{"formula": "tetragonal Zn₂InMo", "sg": "P4/mmm", "xc": "PBEsol", "resistivity times mean free path, ρλ (along c) [10⁻¹⁶ Ω m²]": 11.05}
{"formula": "hexagonal Ir(0001) surface", "sg": "P6₃/mmc", "case": "film thickness 15.5 Å", "xc": "HISS", "density of states within about 0.2 eV of the Fermi level [states/eV per atom]": 0.987}
{"formula": "Sr2ScGaS5", "sg": "Cmc21", "case": "electrons", "xc": "HSE06 + spin-orbit coupling", "Seebeck coefficient at 900 K (doping 1e+18 per cm³) [μV/K]": -626, "Seebeck coefficient at 900 K (doping 1e+19 per cm³) [μV/K]": -428, "Seebeck coefficient at 900 K (doping 1e+20 per cm³) [μV/K]": -239, "Seebeck coefficient at 900 K (doping 1e+21 per cm³) [μV/K]": -77}
{"formula": "rhombohedral InCuTeS", "sg": "R3m", "case": "mobile electrons", "xc": "r²SCAN + spin-orbit coupling", "remark": "The undoped crystal's own electrons and holes change the coefficient by 10 μV/K or more up to 10²⁰ per cm³ at 300 K, up to 10²¹ at 600 K and up to 10²¹ at 900 K, and the second set's often at heavier doping and lower temperature too. Those values hang on the overlap, and on giving electrons and holes the same relaxation time. r2SCAN can close a real gap. HSE06 gives these bands no gap", "highest power factor over relaxation time (300 K) [×10¹⁰ W/(m K² s)]": 8.0, "highest power factor over relaxation time (600 K) [×10¹⁰ W/(m K² s)]": 20, "highest power factor over relaxation time (900 K) [×10¹⁰ W/(m K² s)]": 29}
{"formula": "tetragonal In₂AuLa₃", "sg": "P4/mmm", "xc": "r²SCAN", "field gradient Vzz (In) [×10²¹ V/m²]": -11.0, "field gradient's asymmetry (In)": 0.00, "quadrupole coupling size (In) [MHz]": 205, "highest NQR line (In) [MHz]": 34.1}
{"formula": "rhombohedral ordered ZrGa₀.₅Al₁.₅", "sg": "R-3m", "xc": "r²SCAN", "interband ε2 (3 eV)": 19, "interband ε2 (5 eV)": 13}
{"formula": "α-V2O5", "sg": "Pmmn", "case": "+1.5% shear strain between [010] and [100]", "xc": "TASK", "computed smallest direct gap [eV]": 2.788, "experimental value": "unstrained V2O5 (Pmmn): smallest direct gap 2.3 eV (powder, diffuse reflectance)"}
{"formula": "glassy HfO₂", "case": "Ge_{Hf} defect, mean value for the sites sampled", "xc": "r²SCAN", "remark": "the same calculation in HSE06 failed its lab check; a learned potential made the glass", "transition level above valence band (+1/0) [eV]": 0.23, "transition level above valence band (0/-1) [eV]": 3.08, "transition level above valence band (-1/-2) [eV]": 2.11, "transition level above valence band (0/-2) [eV]": 2.60}
{"formula": "Na2LiSrBr5", "sg": "Cmc21", "xc": "HSE06", "computed least direct gap [eV]": 5.07, "computed band gap with spin-orbit coupling [eV]": 4.95, "computed least direct gap with spin-orbit coupling [eV]": 4.95}
{"formula": "monoclinic Y₂Si₂O₇", "sg": "P2₁/m", "case": "v_{Si} defect, on the 2e position, fractional coordinates 0.15, 0.25, 0.57", "xc": "r²SCAN with HSE06 band edges", "zero phonon line (hole capture at charge -4) [eV]": 3.78, "relaxation energy (hole capture at charge -4) [eV]": 1.02, "mean phonon energy (hole capture at charge -4) [meV]": 49, "lower bound on the Huang Rhys factor (hole capture at charge -4)": 20.8, "classical barrier to nonradiative capture (hole capture at charge -4) [eV]": 1.87, "emission peak if radiative (hole capture at charge -4) [eV]": 2.76}
{"formula": "triclinic C₁₁H₁₁FN₂OS", "sg": "P-1", "xc": "r²SCAN+rVV10", "energy above hull [meV/atom]": 218, "cohesive energy [eV/atom]": 4.90, "density [g/cm³]": 1.50}
{"formula": "tetragonal Ti₃C₂N", "sg": "P4/nmm", "xc": "r²SCAN", "computed band gap [eV]": 0.0}
{"formula": "tetragonal ordered Sc₂Rh₄ZnAl₀.₅Ga₀.₅", "sg": "I4/mmm", "xc": "PET-OMat-S (machine-learned potential)", "remark": "without LO-TO splitting", "highest zone-center phonon frequency [cm⁻¹]": 304}
{"formula": "orthorhombic RuK₂ONI₅", "sg": "Pnma", "xc": "r²SCAN+rVV10", "energy above hull [meV/atom]": 59, "cohesive energy [eV/atom]": 3.19, "density [g/cm³]": 4.30, "formation energy with spin-orbit coupling [eV/atom]": -0.833}
{"formula": "Fm-3m Rb2TeCl6(111) on P21/m V2O5(001)", "xc": "r²SCAN+rVV10 with HSE06 band edges", "valence offset (film less substrate) [eV]": 2.05, "conduction offset (film less substrate) [eV]": 2.29}
{"formula": "tetragonal Sn₂Ir₂Sr", "sg": "I4/mmm", "xc": "r²SCAN", "resistivity times mean free path along worst axis [×10⁻¹⁶ Ω m²]": 28.4}